formula	symmetry	case	measured	method	result
AlBNAs	R3m	-	-	PET-OMAD-S (machine-learned potential)	elastic stiffness constant C44 65.27 GPa; Poisson's ratio (Voigt–Reuss–Hill average) 0.249; longitudinal sound speed in the polycrystalline material 7.882 km s⁻¹; aggregate shear-wave velocity VS 4.554 km s⁻¹; ΘD (elastic) 651.0 K
rock-salt lanthanum monoselenide	-	-	-	r²SCAN	elastic stiffness constant C44 18.00 GPa; direction-averaged ωp 5.471 eV; product of resistivity and electron mean free path, averaged over directions 12.07 10⁻¹⁶ Ω m²; Poisson's ratio (Voigt–Reuss–Hill average) 0.297; longitudinal sound speed in the polycrystalline material 4.322 km s⁻¹; aggregate shear-wave velocity VS 2.320 km s⁻¹
Sc3Al2InN6	P31m	-	-	PET-OMat-S (machine-learned potential)	elastic stiffness constant C44 70.71 GPa; Poisson's ratio (Voigt–Reuss–Hill average) 0.315; longitudinal sound speed in the polycrystalline material 7.517 km s⁻¹; aggregate shear-wave velocity VS 3.903 km s⁻¹; ΘD (elastic) 548.5 K
rock-salt yttrium monosulphide	Fm-3m	at 1.5 GPa	YS (Fm-3m) at ambient pressure: C44 30 GPa, transverse speed of sound 3.181 km/s (single crystal, isotropic average of ultrasonic single-crystal elastic constants), Debye temperature 358 K (single crystal, calorimetric, low-temperature specific heat); YS (NaCl type, Fm-3m) at ambient pressure: Poisson's ratio 0.284 (polycrystal), longitudinal speed of sound 5794 m/s, or 5.794 km/s (polycrystal)	GGA-PBEsol	elastic stiffness constant C44 25.24 GPa; Poisson's ratio (Voigt–Reuss–Hill average) 0.298; longitudinal sound speed in the polycrystalline material 5.983 km s⁻¹; aggregate shear-wave velocity VS 3.209 km s⁻¹; ΘD (elastic) 392.8 K
In3P2N	I-4m2	-	-	PET-OMAD-S (machine-learned potential)	elastic stiffness constant C44 42.99 GPa; Poisson's ratio (Voigt–Reuss–Hill average) 0.314; Vickers hardness HV from an empirical formula 5.234 GPa; longitudinal sound speed in the polycrystalline material 4.880 km s⁻¹; aggregate shear-wave velocity VS 2.542 km s⁻¹; ΘD (elastic) 303.7 K
GaB2As2Sb	I-4m2	-	-	PET-OMat-S (machine-learned potential)	elastic stiffness constant C44 74.23 GPa; Poisson's ratio (Voigt–Reuss–Hill average) 0.216; Vickers hardness HV from an empirical formula 9.329 GPa; longitudinal sound speed in the polycrystalline material 5.612 km s⁻¹; aggregate shear-wave velocity VS 3.378 km s⁻¹; ΘD (elastic) 420.1 K
InGa2Al2Sb5	R3m	-	-	PET-OMat-S (machine-learned potential)	elastic stiffness constant C44 22.26 GPa; Poisson's ratio (Voigt–Reuss–Hill average) 0.255; Vickers hardness HV from an empirical formula 3.759 GPa
LaIn	Pm-3m	on the lattice of YIn	-	LDA	elastic stiffness constant C44 57.81 GPa; Poisson's ratio (Voigt–Reuss–Hill average) 0.402